Computed values

## monoclinic NiAgF6 in P21/c
r2SCAN+U results
1D u_rms(Ag) at 298 K: 0.078 Å
1D u_rms(Ni) at 298 K: 0.077 Å
1D u_rms(F) at 298 K: 0.112 Å

## tetragonal Ir3Ni4 in I4/mmm
r2SCAN meta-GGA results
nickel 3d occupation number per atom: 8.7
mean energy of the filled nickel 3d states measured from the Fermi level: -2.26 eV
iridium 5d occupation number per atom: 7.9
mean energy of the filled iridium 5d states measured from the Fermi level: -3.82 eV

## monoclinic Ir2CoGe4 in C2/m
r2SCAN meta-GGA results
real part of the dielectric constant at a wavelength of 633 nm: 8.5
ε2 at 633 nm: 16

## B2 NiTi in Pm-3m
r2SCAN meta-GGA results
remark: metallic, and in good metals electrons carry most of the heat
B/G: 5.06
longitudinal sound velocity: 5.77 km s⁻¹
transverse acoustic velocity: 2.28 km s⁻¹
mean sound velocity vm: 2.59 km s⁻¹
Debye temperature θD: 325 K
κ_min: 1.0 W m-1 K-1
measured: NiTi (P21/m): Debye temperature = 356.5 K (polycrystal, calorimetric, relaxation calorimetry)

## trigonal CrMgAgF6 in P-31c
r2SCAN+U results
spontaneous magnetization: 0.29 T

## orthorhombic VSnGe2 in Pmc21, using the SnSiGe2 cell parameters
HSE06 hybrid DFT results
net spin moment: 0.60 Bohr magnetons per atom

## AlInP2(100) [P-4m2] [zincblende (110)] deposited on Si(100) [Fd-3m]
r2SCAN+rVV10 results
minimum distance across the interface d_min: 2.20 Å

## rutile SnO2, (100) plane strained biaxially by +1.5%
rigid-ion Morse (force field) results
ΔE vs. the undeformed cell: 5.309 meV atom⁻¹
average in-plane stress (σxx + σyy)/2 (tensile > 0): 4.676 GPa